DFT results

formula  symmetry  case  experimental value  functional  remark  result
Co2FePdSe6  R3  -  -  DFT (r2SCAN)  -  plasma frequency 2.78 eV; rms band velocity at the Fermi level 3.18 ×10⁵ m/s; ρ0 × λ 23.2 ×10⁻¹⁶ Ω m²; ħω_p,min 2.61 eV; largest principal plasma frequency 3.09 eV; ρ0λ along the best axis 18.6 ×10⁻¹⁶ Ω m²
Cs4AuICl2  I4/mmm  -  -  r2SCAN+rVV10  -  energy above the convex hull 90 meV/atom; cohesive energy 2.99 eV atom⁻¹; ρ 4.11 g/cm3; DFT+SOC formation energy -1.592 eV atom⁻¹
K3AuO  Pm-3m  -  -  r2SCAN+rVV10 shifted to the HSE06 gap  -  n∞ 2.05; ε∞ 4.20; n(589 nm) 2.16; threshold energy for direct absorption of 1 per micrometer 1.52 eV; calculated energy difference ΔE (absorption onset minus band gap) 0.07 eV; threshold energy for direct absorption of 10 per micrometer 2.37 eV
ScRhIn4Ga  P4/mmm  -  -  DFT (r2SCAN)  -  scandium electric field gradient (Vzz) -1.11 ×10²¹ V/m²; EFG asymmetry parameter η at the Sc site 0.00; absolute value of eQV_zz/h at the scandium nucleus 5.88 MHz; maximum scandium nuclear quadrupole resonance (NQR) frequency 1.26 MHz; rhodium electric field gradient (Vzz) 0.96 ×10²¹ V/m²; EFG asymmetry parameter η at the Rh site 0.00
W3Te2Se4  P-6m2  Cr on W's site, site 1a at 0 0 0, in the growth that favours it most  -  r2SCAN+rVV10 with HSE06 band edges  further charges may be stable  defect formation energy ΔHD,q (q = +2, EF = EV) 0.99 eV; defect formation energy ΔHD,q (q = +1, EF = EV) 0.73 eV; defect formation energy ΔHD,q (q = 0, EF = EV) 0.97 eV; defect formation energy ΔHD,q (q = -1, EF = EV) 1.84 eV; defect formation energy ΔHD,q (q = -2, EF = EV) 3.38 eV
Ba2CoTaO6  Immm  -  -  hybrid DFT (HSE06)  -  max abs(m) in Co atomic spheres 3.14 μB; max abs(m) in O atomic spheres 0.11 μB
CaYP2  R-3m  -  -  DFT (r2SCAN)  -  ΔHf -1.39 eV atom⁻¹
ErCuS2  Pnma  Cu self-interstitial (Cu_i), at the defect's most favorable μ limit  -  r2SCAN with HSE06 band edges  further charges may be stable  defect formation energy ΔHD,q (q = +1, EF = EV) -0.64 eV
monolayer MoTe2 on Ta(100)  -  -  -  r2SCAN+rVV10  the sheet didn't stay whole  unrelaxed interfacial cleavage energy 1.968 J m-2; interface distance d 2.545 Å; contact work function 3.936 eV; VL shift on addition of the two-dimensional layer 0.307 eV
In3Al5N7P  P3m1  neutral In-on-Al antisite (site 5 of 5), 48-atom cell  -  DFT-PBEsol  -  D(E) averaged from about 0.4 eV below to about 0.4 eV above EF 0.154 states/eV per atom
AgMg(SO4)2  P-1  -  -  DFT (r2SCAN)  -  shear modulus G 22.1 GPa; modulus of elasticity in tension 54.8 GPa; Poisson's ratio ν 0.24; ρ 3.68 g/cm3; bulk modulus B 29.1 GPa; elastic anisotropy (universal index) 2.5
C5H8Cu2N4  Pna2_1  -  -  r2SCAN+rVV10  -  energy offset between the first and second valence bands 0.00 eV
Sc4BiSb3Te4  I4mm  -  -  PET-OMat-S (machine-learned potential)  -  mean atomic volume 27.3 Å3/atom
ZrTiRh2  P4/mmm  -  -  DFT (r2SCAN)  -  mean atoms-in-molecules (AIM) charge on Zr 1.38 e; mean atoms-in-molecules (AIM) charge on Ti 1.50 e; mean atoms-in-molecules (AIM) charge on Rh -1.44 e
MoS2  P6_3/mmc  Mo monovacancy (V_Mo), at the defect's most favorable μ limit  -  r2SCAN+rVV10 with HSE06 band edges  The perfect crystal gains by a distortion that a defect or a carrier set off in another calculation, so it is probably unstable at 0 K, and these numbers are for the undistorted form  midgap formation energy 4.40 eV
Sr3WO6  P21/c  interstitial H, in the growth that favours it most  -  r2SCAN with HSE06 band edges  further charges may be stable  midgap formation energy 0.15 eV
CoFe2V3(PO4)6  P1  -  -  r2SCAN+U  -  cobalt electric field gradient (Vzz) 10.0 ×10²¹ V/m²; EFG asymmetry parameter η at the Co site 0.29; absolute value of eQV_zz/h at the cobalt nucleus 102 MHz; maximum cobalt nuclear quadrupole resonance (NQR) frequency 21.6 MHz
Ba3Cr2PuO9  P-3m1  -  -  r2SCAN+U  -  maximum integrated spin magnetization within an atomic sphere 2.33 μB
HfCd  P4/nmm  cell parameters taken from HfAg  -  DFT (r2SCAN)  -  D(E) averaged from about 0.2 eV below to about 0.2 eV above EF 0.586 states/eV per atom; average Fermi velocity 4.434 10⁵ m/s; elastic tensor component C11 138.6 GPa; elastic tensor component C12 149.9 GPa; elastic tensor component C13 171.9 GPa; elastic tensor component C33 105.5 GPa
HfO2  Pbca  -  HfO2 (monoclinic, P21/c): smallest direct gap 5.61 eV (powder, 300 K, diffuse reflectance)  hybrid DFT (HSE06)  -  calculated minimum direct energy gap 5.68 eV
ScVN2  P6_3/mmc  -  -  DFT (r2SCAN)  -  energy above the convex hull 70 meV/atom; cohesive energy 6.27 eV atom⁻¹; ρ 5.31 g/cm3
La2Pd4AgSb3  P-4m2  -  -  DFT (r2SCAN)  -  abs. cross section per particle volume (small sphere in water, 400–700 nm) 18 μm²/μm³; abs. cross section per particle volume (small sphere in water, 700–1350 nm) 7.9 μm²/μm³
BaCu2P2  I4/mmm  -  -  DFT (r2SCAN)  -  barium electric field gradient (Vzz) 1.63 ×10²¹ V/m²; EFG asymmetry parameter η at the Ba site 0.00; absolute value of eQV_zz/h at the barium nucleus 9.32 MHz; maximum barium nuclear quadrupole resonance (NQR) frequency 4.66 MHz; copper electric field gradient (Vzz) 0.62 ×10²¹ V/m²; EFG asymmetry parameter η at the Cu site 0.00
NaMn2CrF8  Cmmm  -  -  r2SCAN+U  -  net spin moment 1.08 μB per atom